compound  space group  system  method  remark  result  lab value
Sn$_2$GeSi  No. 115  +3.6% biaxial strain in the (001) plane, other dimensions held  GFN1-xTB (tight binding)  -  strain energy 29.98 meV atom⁻¹; mean in-plane stress σ$_∥$ (positive = tensile) 4.428 GPa  -
LiZnAlF$_6$  No. 3  -  HSE06  -  computed minimum direct energy gap 7.96 eV  -
AlB2-type ScB2  P6/mmm  at 20 GPa  LDA  -  N(E) within ~0.2 eV of E$_F$ 0.289 states/eV per atom; Fermi velocity averaged over the Fermi surface 6.241 10⁵ m/s  -
In$_2$TeSe  No. 160  nanosheet, 2 layers  PBE+D3(BJ)  -  cleavage energy 0.32 J/m^2  -
CsLaTc$_2$O$_6$  No. 225  -  r2SCAN+rVV10  -  E(lowest non-FM order) − E(FM) -407 meV per magnetic atom  -
Zr$_3$N$_2$Se$_2$I$_2$  No. 164  -  r2SCAN+rVV10  -  crystallographic density D$_x$ 5.79 g cm⁻³; E$_{compound}$ − E$_{competing}$ phases 17 meV atom⁻¹; cohesive energy per atom 5.60 eV/atom  -
pyrite-type OsTe$_2$  -  -  PET-OMAD-S (machine-learned potential)  -  K$_0$ 132 GPa  -
W$_2$MoS$_9$  No. 164  -  r2SCAN  -  crystallographic density D$_x$ 4.107 g cm⁻³; mean nearest-neighbour (NN) spacing 2.323 Å; lattice parameter along the a axis 6.593 Å; unit-cell edge length c 8.078 Å; average distance from the S site to its 2 nearest neighbors 2.331 Å  -
HfSSe  No. 164  nanosheet, 1 layer  PET-OMat-S+D3(BJ) (machine-learned potential)  -  cleavage energy 0.41 J/m^2  -
CsAg3O2  P-3m1  -  r2SCAN+rVV10  -  crystallographic density D$_x$ 5.80 g cm⁻³; E$_{compound}$ − E$_{competing}$ phases 92 meV atom⁻¹; cohesive energy per atom 3.11 eV/atom  -
La$_2$Pt$_2$In  No. 127  -  r2SCAN  -  modulus of rigidity 31 GPa; modulus of elasticity 83 GPa  -
Sc2ZrP2H2  R-3m  -  PBEsol with the coupling to phonons  -  electronic heat capacity coefficient γ$_{el}$ 4.03 mJ/(mol K²)  -
RbAgP  No. 194  -  r2SCAN+rVV10  the magnetic order is undecided  net spin moment 0.08 Bohr magnetons per atom  -
cubic K$_2$SiH$_6$  -  -  r2SCAN+rVV10  -  net spin moment 0.00 Bohr magnetons per atom  -
MnBr$_2$  No. 58  -  r2SCAN+U+rVV10  -  volume per atom 26.4 A^3/atom  -
Mo$_2$TeSe$_3$  No. 156  -  optB86b-vdW  -  computed VBM–CBM gap 0.68 eV  Mo2TeSe3 (alloy, P63/mmc): optical gap 1.42 eV (1 layer, photoluminescence peak)
Eu3(PO4)2  P-3m1  -  r2SCAN+rVV10  -  crystallographic density D$_x$ 6.20 g cm⁻³; E$_{compound}$ − E$_{competing}$ phases 70 meV atom⁻¹; cohesive energy per atom 5.94 eV/atom  -
BiSbSTe$_2$  No. 160  nanosheet, 3 layers  PBE+D3(BJ)  -  cleavage energy 0.57 J/m^2  -
zircon ThGeO$_4$  -  -  PBEsol, at 300 K with vibrations  -  PBEsol volume at 300 K including vibrational effects 14.33 A^3/atom  volume 14.24 Å³/atom (diffraction)
HfPtGa  P-62c  -  r2SCAN  -  volume per atom 17.2 A^3/atom  -
TlLaSe$_2$  No. 166  -  r2SCAN+rVV10  -  K$_0$ 41 GPa  -
Mo$_3$Ni  No. 221  -  PBEsol  -  N(E) within ~0.2 eV of E$_F$ 0.811 states/eV per atom; Fermi velocity averaged over the Fermi surface 5.371 10⁵ m/s; G$_H$ 86.12 GPa; VRH-averaged elastic modulus E 232.9 GPa; single-crystal elastic constant C11 313.4 GPa; single-crystal elastic constant C12 237.5 GPa  -
Cs$_2$CuVCl$_6$  No. 164  -  r2SCAN+U+rVV10  -  volume per atom 26.0 A^3/atom  -
HfTi$_2$Os$_3$  No. 123  -  r2SCAN  -  net spin moment 0.00 Bohr magnetons per atom  -
SbTeI  No. 62  -  optB86b-vdW  -  crystallographic density D$_x$ 5.52 g cm⁻³  density 5.96 g/cm³ (298 K, X-ray)
Na$_2$MnCl$_6$  No. 14  -  r2SCAN+U  -  largest atom-resolved magnetic moment 3.18 Bohr magnetons; magnetisation μ$_{0M}$ 0.17 T; E(lowest non-FM order) − E(FM) 2 meV per magnetic atom  -
GdPd$_7$B$_2$  No. 21  -  r2SCAN  -  volume per atom 14.8 A^3/atom  -
MgZnTe2  P-4m2  +1% biaxial strain in the (001) plane, other dimensions held  MS2  -  conduction-band effective mass 0.16 mₑ  -
BaSn$_2$O$_3$  No. 166  -  r2SCAN  -  computed VBM–CBM gap 0.95 eV  -
antiperovskite Sc3InC  Pm-3m  -  PBEsol  -  crystallographic density D$_x$ 4.761 g cm⁻³; mean nearest-neighbour (NN) spacing 2.438 Å; lattice parameter along the a axis 4.502 Å; average distance from the C site to its 6 nearest neighbors 2.251 Å  a = 4.54 Å (powder)
Cs3Na2Ni2F12  Cm  -  r2SCAN+U  -  crystallographic density D$_x$ 4.15 g cm⁻³; E$_{compound}$ − E$_{competing}$ phases 67 meV atom⁻¹  -
zinc-doped CuGaS$_2$ containing 40 mol% CuAlS$_2$, with a dopant concentration of 10^16 cm⁻³, grown at 950 °C with anion and copper shares of 1 and 1 respectively  -  -  VASP (PBEsol)  -  solute supersaturation Δμ -1.31 eV  -